Calculated properties

compound	symmetry	system	experiment	theory	μ<sub>e</sub> (AMSET, 300 K) [cm²/Vs]	thermoelectric power from AMSET for 10¹⁹ electrons/cm³ at 300 K [μV/K]	(S²σ)_max (n-type, T = 300 K, AMSET) [μW/(cm K²)]
CuAu-ordered GaAlN2	P-4m2	temperature: 300, carriers: electrons, doping: 19	Al0.5Ga0.5N (alloy, P63mc): electron mobility 33.6 cm²/(V s) (film, doped, 1.4e+18 carriers per cm³, 295 K, Hall mobility, van der Pauw Hall effect)	AMSET in r2SCAN with spin-orbit coupling	1084	-135	6.9